Task: estimate the r2SCAN result for Ba2Au4Ge3Bi (P-4m2, #115).
Answer: energy above hull 56 meV/atom, cohesive energy 3.68 eV/atom, states at Fermi level 0.45 per eV per atom, unenhanced Sommerfeld coefficient 10.7 mJ/(mol K²), density 10.16 g/cm³ and formation energy with spin-orbit coupling -0.516 eV/atom

Task: estimate the r2SCAN result for Ba3Ni2Ga9 (Immm, #71).
Answer: energy above hull 112 meV/atom, cohesive energy 3.34 eV/atom, states at Fermi level 0.39 per eV per atom, unenhanced Sommerfeld coefficient 13.0 mJ/(mol K²) and density 6.27 g/cm³

Task: estimate the PBEsol+DMFT result for Fe2CrCSn (P4/mmm, #123) (+2% (001) biaxial strain, out-of-plane dimension fixed).
Answer: electronic heat capacity coefficient γ 73.10 mJ/(mol K²)

Q: What does PET-OMAD-S (machine-learned potential) give for InGa2AlSb4 (I-4)?
A: The lowest optical phonon at the zone centre (negative if imaginary) is 48.40 cm⁻¹, the mean linear thermal expansion coefficient at 300 K is 6.631 10⁻⁶/K, the mean Grüneisen parameter at 300 K is 0.718, the heat capacity at constant pressure at 300 K is 190.24 J/(mol K) and the entropy at 298.15 K is 312.16 J/(mol K).

Q: What does r2SCAN give for Ce3Al (Pm-3m, #221)?
A: The energy above hull is 0.0 meV/atom, the cohesive energy is 4.11 eV/atom, the states at Fermi level is 1.62 per eV per atom, the unenhanced Sommerfeld coefficient is 15.24 mJ/(mol K²) and the density is 6.97 g/cm³.
Measurements on Ce3Al (hexagonal, P63/mmc) find a density of 6.342 g/cm³ (X-ray density). Measurements on Ce3Al (α, Ni3Sn type, P63/mmc) find a Sommerfeld coefficient of 255.2 mJ/(mol K²) (high-temperature value, above magnetic order, specific heat).

Q: What does PBEsol give for SrZnAsF (P4/nmm, #129)?
A: The mean linear thermal expansion coefficient at 300 K is 16.64 10⁻⁶/K, the mean Grüneisen parameter at 300 K is 1.408, the heat capacity at constant pressure at 300 K is 96.00 J/(mol K) and the entropy at 298.15 K is 136.60 J/(mol K).

Q: What does PBEsol+DMFT give for Nb3W3Mo3Mn2Fe (Imm2, #44)?
A: The electronic heat capacity coefficient γ is 40.04 mJ/(mol K²).

Task: estimate the r²SCAN+rVV10 result for BaPdAuBi2 (P2_1/m, #11).
Answer: energy above hull 39 meV/atom, cohesive energy 3.75 eV/atom, states at Fermi level 0.41 per eV per atom, unenhanced Sommerfeld coefficient 4.90 mJ/(mol K²), density 10.44 g/cm³ and formation energy with spin-orbit coupling -0.603 eV/atom

Q: What does r2SCAN give for Ru2CuAl (P4/mmm, #123)?
A: The lowest optical phonon at the zone centre (negative if imaginary) is 52.98 cm⁻¹, the mean linear thermal expansion coefficient at 300 K is 8.626 10⁻⁶/K, the mean Grüneisen parameter at 300 K is 2.011, the heat capacity at constant pressure at 300 K is 94.00 J/(mol K) and the entropy at 298.15 K is 112.32 J/(mol K).

Task: estimate the r2SCAN result for Pd5Sb (Cmmm).
Answer: energy above hull 23 meV/atom, cohesive energy 4.13 eV/atom, states at Fermi level 0.54 per eV per atom, unenhanced Sommerfeld coefficient 7.62 mJ/(mol K²), density 11.5 g/cm³ and formation energy with spin-orbit coupling -0.287 eV/atom

Task: estimate the PET-OMAD-S (machine-learned potential) result for Fe (elemental iron) (Fm-3m, #225) (at a pressure of 5 GPa).
Answer: mean linear thermal expansion coefficient at 300 K 10.78 10⁻⁶/K, mean Grüneisen parameter at 300 K 2.742, heat capacity at constant pressure at 300 K 23.10 J/(mol K) and entropy at 298.15 K 24.11 J/(mol K)
Experiment gives Fe (Im-3m) at ambient pressure a heat capacity of 25.7 J/(mol K) (300 K) and a standard entropy of 27.3 J/(mol K) (298.15 K, evaluated compilation). Experiment gives Fe (bcc, Im-3m) at ambient pressure a Grüneisen parameter of 1.6. Experiment gives Fe (cubic) at ambient pressure a linear thermal expansion coefficient of 12 10⁻⁶/K (298 K).

Task: estimate the PBEsol+DMFT result for VPt2S6 (C2/m, #12).
Answer: electronic heat capacity coefficient γ 37.260 mJ/(mol K²)